Crystal & Space group & Method & Remark & Result & measured \\
\hline
defect chalcopyrite Ga$_2$CdTe$_4$ & I$\bar{4}$ & PET-OMAD-S (machine-learned potential) & without LO-TO splitting & highest phonon wavenumber at q = 0 (without LO–TO splitting) 216 cm-1 & highest zone-centre phonon = 234 cm⁻¹ (Raman scattering) \\
vacancy-ordered double perovskite PdRb$_2$Cl$_6$ & Fm$\bar{3}$m & r2SCAN+rVV10 & - & calculated E$_g$ 1.33 eV & - \\